1. amorphous Al53Ba47 oxide: r2SCAN+rVV10 (remark: a learned potential made the glass) S$_{vib}$(300 K) 2.68 k_B per atom, zero-point energy 69.3 meV/atom
2. hexagonal Ba$_3$SrGa$_3$ (P6$_3$/mmc): DFT-r2SCAN distance to the convex hull 17 meV/atom, cohesive energy 2.76 eV atom⁻¹, DOS(E$_F$) 0.55 per eV per atom, band value of the electronic specific heat coefficient 9.10 mJ/(mol K²), density 4.84 g/cc
3. orthorhombic Ti$_2$RuSi$_2$ (Immm): PBEsol+DMFT linear specific heat coefficient γ 8.425 mJ/(mol K²)
4. delafossite PdCoO2 (R-3m), +1.6% biaxial strain in the (10-10) plane, other dimensions held: PBEsol+DMFT linear specific heat coefficient γ 1.588 mJ/(mol K²) [measured: unstrained PdCoO2 (R-3m): Sommerfeld coefficient = 1.28 mJ/(mol K²)]
5. Ho2Ni12As7 (P-6): DFT-r2SCAN distance to the convex hull 0.0 meV/atom, DOS(E$_F$) 0.52 per eV per atom, band value of the electronic specific heat coefficient 25.6 mJ/(mol K²), density 9.15 g/cc
6. Mg3Rh (Pmmn): DFT-r2SCAN distance to the convex hull 36 meV/atom, cohesive energy 2.95 eV atom⁻¹, DOS(E$_F$) 0.40 per eV per atom, band value of the electronic specific heat coefficient 3.76 mJ/(mol K²), density 4.21 g/cc
7. tetragonal FeRuO$_4$ (I4$_1$md): r2SCAN+U vibrational entropy S$_{vib}$ at T = 50 K 3.6 J/(mol K), vibrational entropy S$_{vib}$ at T = 100 K 19.2 J/(mol K), vibrational entropy S$_{vib}$ at T = 200 K 61.2 J/(mol K), vibrational entropy S$_{vib}$ at T = 298 K 100.8 J/(mol K), vibrational entropy S$_{vib}$ at T = 600 K 189.6 J/(mol K), vibrational entropy S$_{vib}$ at T = 1000 K 262.2 J/(mol K)
8. orthorhombic CrUSe$_3$ (Pnma): DFT-r2SCAN distance to the convex hull 0.0 meV/atom, cohesive energy 4.58 eV atom⁻¹, DOS(E$_F$) 0.46 per eV per atom, band value of the electronic specific heat coefficient 5.40 mJ/(mol K²), density 7.70 g/cc, energy of formation including the spin-orbit interaction -1.263 eV atom⁻¹
9. tetragonal Hf$_{10}$NbAlSb$_4$ (I422): DFT-r2SCAN distance to the convex hull 50 meV/atom, cohesive energy 5.69 eV atom⁻¹, DOS(E$_F$) 0.76 per eV per atom, band value of the electronic specific heat coefficient 28.8 mJ/(mol K²), density 11.69 g/cc, energy of formation including the spin-orbit interaction -0.452 eV atom⁻¹
10. rhombohedral Cs$_2$Cd$_3$ScF$_{12}$ (R-3m): DFT-r2SCAN distance to the convex hull 41 meV/atom, cohesive energy 3.92 eV atom⁻¹, DOS(E$_F$) 0.12 per eV per atom, band value of the electronic specific heat coefficient 4.9 mJ/(mol K²), density 4.23 g/cc
11. CaAg7Ga5 (Imm2): DFT-r2SCAN distance to the convex hull 55 meV/atom, cohesive energy 2.91 eV atom⁻¹, DOS(E$_F$) 0.30 per eV per atom, band value of the electronic specific heat coefficient 9.2 mJ/(mol K²), density 8.21 g/cc
12. tetragonal WMnNi$_2$ (I4/mmm): PBEsol+DMFT linear specific heat coefficient γ 30.948 mJ/(mol K²)
13. monoclinic RuOF (P2$_1$/c): DFT-r2SCAN distance to the convex hull 105 meV/atom, cohesive energy 4.69 eV atom⁻¹, DOS(E$_F$) 0.26 per eV per atom, band value of the electronic specific heat coefficient 1.80 mJ/(mol K²), density 6.84 g/cc
14. Sc5Zr3N8 (R-3m): DFT-r2SCAN distance to the convex hull 3 meV/atom, cohesive energy 6.85 eV atom⁻¹, DOS(E$_F$) 0.21 per eV per atom, band value of the electronic specific heat coefficient 7.8 mJ/(mol K²), density 5.45 g/cc
15. hexagonal Dy$_5$Ru$_{19}$P$_{12}$ (P-62m): DFT-r2SCAN distance to the convex hull 0.0 meV/atom, DOS(E$_F$) 0.42 per eV per atom, band value of the electronic specific heat coefficient 35.6 mJ/(mol K²), density 9.72 g/cc
16. rhombohedral Bi (R-3m): r2SCAN+rVV10 vibrational entropy S$_{vib}$ at T = 50 K 14.3 J/(mol K), vibrational entropy S$_{vib}$ at T = 100 K 28.4 J/(mol K), vibrational entropy S$_{vib}$ at T = 200 K 44.7 J/(mol K), vibrational entropy S$_{vib}$ at T = 298 K 54.5 J/(mol K), vibrational entropy S$_{vib}$ at T = 600 K 71.8 J/(mol K), vibrational entropy S$_{vib}$ at T = 1000 K 84.6 J/(mol K) [measured: standard entropy = 56.53 J/(mol K) (298 K)]
17. FeNiRh4 (Pmmm): DFT-r2SCAN distance to the convex hull 88 meV/atom, cohesive energy 5.18 eV atom⁻¹, DOS(E$_F$) 1.18 per eV per atom, band value of the electronic specific heat coefficient 16.62 mJ/(mol K²), density 11.13 g/cc
18. tetragonal Hf$_4$CoSi (I422): PBEsol+DMFT linear specific heat coefficient γ 14.196 mJ/(mol K²)
19. tetragonal Li$_4$Au$_2$InSn (P-4m2): r2SCAN, harmonic, at constant volume isochoric heat capacity at 298 K from r2SCAN harmonic lattice dynamics 182.4 J/(mol K)
20. orthorhombic Zr$_3$NiO (Cmcm), under biaxial strain of -2% in the (001) plane: PBEsol+DMFT linear specific heat coefficient γ 8.105 mJ/(mol K²)
21. CsHo2Ag3Te5 (Cmcm): r2SCAN+rVV10 vibrational entropy S$_{vib}$ at T = 50 K 116 J/(mol K), vibrational entropy S$_{vib}$ at T = 100 K 257 J/(mol K), vibrational entropy S$_{vib}$ at T = 200 K 431 J/(mol K), vibrational entropy S$_{vib}$ at T = 298 K 538 J/(mol K), vibrational entropy S$_{vib}$ at T = 600 K 728 J/(mol K), vibrational entropy S$_{vib}$ at T = 1000 K 868 J/(mol K)
22. tetragonal LaB$_2$C$_2$ (P4/mbm): DFT-r2SCAN vibrational entropy S$_{vib}$ at T = 50 K 4.5 J/(mol K), vibrational entropy S$_{vib}$ at T = 100 K 16.5 J/(mol K), vibrational entropy S$_{vib}$ at T = 200 K 42.5 J/(mol K), vibrational entropy S$_{vib}$ at T = 298 K 67.0 J/(mol K), vibrational entropy S$_{vib}$ at T = 600 K 129.0 J/(mol K), vibrational entropy S$_{vib}$ at T = 1000 K 185.5 J/(mol K)
23. cubic Hf$_4$BN$_3$ (Pm-3m): DFT-r2SCAN lowest optical-branch frequency at the BZ center (negative for an imaginary mode) 148.9 cm⁻¹, mean linear expansion coefficient α at room temperature 6.351 ×10⁻⁶ K⁻¹, thermodynamic Grüneisen parameter γ$_{th}$ at room temperature 1.816, Cp (300 K) 158.56 J/(mol K), entropy at 298.15 K 170.72 J/(mol K)
24. monoclinic Na$_5$InS$_4$ (P2$_1$/m): DFT-r2SCAN isochoric heat capacity C$_V$ at T = 50 K 70 J/(mol K), isochoric heat capacity C$_V$ at T = 100 K 154 J/(mol K), isochoric heat capacity C$_V$ at T = 200 K 216 J/(mol K), isochoric heat capacity C$_V$ at T = 298 K 233 J/(mol K), isochoric heat capacity C$_V$ at T = 600 K 245 J/(mol K), isochoric heat capacity C$_V$ at T = 1000 K 248 J/(mol K)